Calculated properties

When Ta3S2 (Aem2) is calculated with r2SCAN + spin-orbit coupling (remark: The undoped crystal's own electrons and holes change the coefficient by 10 μV/K or more up to 10²⁰ per cm³ at 300 K, up to 10²⁰ at 600 K and up to 10²¹ at 900 K, and the second set's often at heavier doping and lower temperature too. Those values hang on the overlap, and on giving electrons and holes the same relaxation time. r2SCAN can close a real gap. HSE06 gives these bands no gap), the σa/τ (undoped, 300 K) is 8.3 ×10¹⁸ per Ω m s, the σa/τ (undoped, 600 K) is 12 ×10¹⁸ per Ω m s, the σa/τ (undoped, 900 K) is 14 ×10¹⁸ per Ω m s, the σbb/τ at zero doping and T = 300 K is 1.8 ×10¹⁸ per Ω m s, the σbb/τ at zero doping and T = 600 K is 2.3 ×10¹⁸ per Ω m s and the σbb/τ at zero doping and T = 900 K is 3.0 ×10¹⁸ per Ω m s.
When Ba2TeSe2 (I4/mmm, No. 139) is calculated with r2SCAN + spin-orbit coupling, the 900 K thermoelectric power (TEP) without doping is -241 uV/K.
When Tl6SI4 (P4/mnc, No. 128) is calculated with optB88-vdW, the lattice constant a is 9.261 Å and the c lattice constant is 9.711 Å. In the lab, Tl6SI4 (P4/mnc) shows a = 9.176, c = 9.588 Å (293 K, diffraction).
When Ta2ZnBr6 (C2/m) is calculated with r2SCAN+D3(BJ), the V/N is 24.2 A^3/atom.
We ran r2SCAN on Ge3(PO4)F3 (R3) and found that its powder SHG coefficient is 0.53 pm/V, its d_max for E(2ω) ∥ E(ω) is 0.72 pm/V and its Miller δ is 0.064 pm/V.
We ran r2SCAN on Li2Sm2Ge3 (Cmcm) and found that its total e–ph coupling constant is 0.26, its percentage of the electron-phonon coupling constant λ from the three lowest branches is 10 %, its Tc (superconducting, no 4f moments) is 0.00 K, its anisotropic superconducting Tc neglecting 4f magnetic moments is 0.00 K, its γ (with electron-phonon mass enhancement) is 3.9 mJ/(K² mol of formula units) and its N_↑(EF) + N_↓(EF) is 0.19 per eV per atom.
When Rb2PbPdBr6 (Fm-3m) is calculated with HSE06, the calculated minimum direct band gap is 1.06 eV.
We ran HISS on ScTiZn (P4/nmm, No. 129) and found that its DOS within ~0.2 eV of EF is 0.318 states/eV per atom.
We ran r2SCAN on the (10-10) surface of CaAuP (P63/mmc) (ending in AuP over 2 Ca) and found that its mean tensile surface stress (τ11 + τ22)/2 is -0.9 N/m.
When GaZrMoO6 (P42nm, No. 102) is calculated with r2SCAN+U, the energy offset ΔE to the next same-spin valence band is 0.69 eV.
When Ti5Mo3 (P4/mmm, No. 123) is calculated with PET-MAD-S 1.6 (machine-learned potential), the modulus of rigidity (Hill average) is 21.35 GPa, the VRH Young's modulus is 60.88 GPa, the C11 is 191.3 GPa, the C12 is 137.9 GPa, the C13 is 105.4 GPa and the C33 is 162.1 GPa.
When CsLaIn2I6 (R3, No. 146) (+1.6% biaxial strain parallel to (0001)) is calculated with HSE03, the calculated energy band gap is 2.94 eV.
When Sc3MoRu2 (P4/mmm) is calculated with r2SCAN, the ρ is 7.016 g/cm3, the avg. NN distance rNN is 2.763 Å, the lattice constant a is 3.163 Å, the c lattice constant is 10.24 Å and the average nearest-neighbor distance at the 8-coordinate Sc site is 2.817 Å.
We ran r2SCAN on lithium tantalate (LiTaO3) (P-1, No. 2) and found that its first moment of the normalized lithium partial phonon density of states is 331 cm⁻¹, its first moment of the normalized tantalum partial phonon density of states is 178 cm⁻¹ and its first moment of the normalized oxygen partial phonon density of states is 470 cm⁻¹.
We ran r2SCAN shifted to the HSE06 gap + spin-orbit coupling on CsBi2Cl7 (Cmmm, No. 65) and found that its calculated absorption onset relative to the band gap is 0.09 eV, its direct absorption onset at α = 10 μm⁻¹ is 2.31 eV, its direct contribution to the absorption coefficient at 589 nm is 0.00 per μm and its limiting efficiency of a 0.5-micrometre-thick solar cell based on the direct absorption spectrum is 19.2 %.
We ran rev-vdW-DF2 on Li2CuP (P63/mmc) and found that its V/N is 13.4 A^3/atom. In experiments on Li2CuP (P63/mmc), the volume is 13.67 Å³/atom (150 K, diffraction).